Computed values

At the PBEsol+DMFT level, BaNi₂Cd (R3̄m) shows an electronic heat capacity coefficient γ of 8.028 mJ/(mol K²).
At the r²SCAN level, La₂Pt₆P₃ (I4₁/amd) shows an energy above hull of 17 meV/atom, a cohesive energy of 5.85 eV/atom, a states at Fermi level of 0.47 per eV per atom, an unenhanced Sommerfeld coefficient of 12.3 mJ/(mol K²), a density of 12.77 g/cm³ and a formation energy with spin-orbit coupling of -1.078 eV/atom.
According to r²SCAN, Co₂MnGa (P4/mmm) has an energy above hull of 45 meV/atom, a cohesive energy of 4.06 eV/atom, a states at Fermi level of 0.66 per eV per atom, an unenhanced Sommerfeld coefficient of 6.20 mJ/(mol K²) and a density of 8.75 g/cm³. When Co2MnGa (Fm-3m) is measured, the Sommerfeld coefficient is 12.2 mJ/(mol K²) (below 20 K, from the heat capacity, on a single crystal).
At the r²SCAN level, Ta₃Ni₄ (I4/mmm) shows an energy above hull of 30 meV/atom, a cohesive energy of 6.34 eV/atom, a states at Fermi level of 0.47 per eV per atom, an unenhanced Sommerfeld coefficient of 7.70 mJ/(mol K²), a density of 13.49 g/cm³ and a formation energy with spin-orbit coupling of -0.280 eV/atom.
At the r²SCAN level, Sc₄Rh₂Pd₃ (P3̄m1) shows an energy above hull of 104 meV/atom, a cohesive energy of 5.25 eV/atom, a states at Fermi level of 0.52 per eV per atom, an unenhanced Sommerfeld coefficient of 11.07 mJ/(mol K²) and a density of 7.71 g/cm³.
According to r²SCAN, SrAg₂O₄ (I4₁/a) has a vibrational entropy (50 K) of 11.9 J/(mol K), a vibrational entropy (100 K) of 42.7 J/(mol K), a vibrational entropy (200 K) of 104.3 J/(mol K), a vibrational entropy (298 K) of 155.4 J/(mol K), a vibrational entropy (600 K) of 263.2 J/(mol K) and a vibrational entropy (1000 K) of 348.6 J/(mol K).
At the r²SCAN level, MnCu₈ (I4/mmm) shows an energy above hull of 20 meV/atom, a cohesive energy of 3.82 eV/atom, a states at Fermi level of 0.36 per eV per atom, an unenhanced Sommerfeld coefficient of 7.74 mJ/(mol K²) and a density of 8.78 g/cm³.
At the PET-OMAD, anharmonic (SCPH), at 300 K, on a structure that the potential relaxed and DFT didn't level, Cs₂Sb₃Te₆ (C2/m) (temperature: 300) shows a volume at 300 K by SCPH in a learned potential of 40.81 Å³ per atom and a vibrational entropy at 300 K by SCPH in a learned potential of 585 J/(mol K).
At the r²SCAN level, Fe₆Al₂B (P6̄2m) shows an energy above hull of 64 meV/atom, a cohesive energy of 4.76 eV/atom, a states at Fermi level of 0.60 per eV per atom, an unenhanced Sommerfeld coefficient of 12.78 mJ/(mol K²) and a density of 6.40 g/cm³.
According to r²SCAN, CsNO2 (P3121) has an isochoric heat capacity (50 K) of 43.6 J/(mol K), an isochoric heat capacity (100 K) of 62.8 J/(mol K), an isochoric heat capacity (200 K) of 72.4 J/(mol K), an isochoric heat capacity (298 K) of 77.2 J/(mol K), an isochoric heat capacity (600 K) of 88.4 J/(mol K) and an isochoric heat capacity (1000 K) of 94.4 J/(mol K).
According to r²SCAN, V₆W₅Ru (Immm) has an energy above hull of 18 meV/atom, a cohesive energy of 6.34 eV/atom, a states at Fermi level of 0.49 per eV per atom, an unenhanced Sommerfeld coefficient of 13.9 mJ/(mol K²), a density of 12.9 g/cm³ and a formation energy with spin-orbit coupling of -0.152 eV/atom.
According to r²SCAN, Zn₂GaPN₄ (I4̄) has a vibrational entropy (50 K) of 4.8 J/(mol K), a vibrational entropy (100 K) of 26.4 J/(mol K), a vibrational entropy (200 K) of 76.8 J/(mol K), a vibrational entropy (298 K) of 123.2 J/(mol K), a vibrational entropy (600 K) of 232.8 J/(mol K) and a vibrational entropy (1000 K) of 327.2 J/(mol K).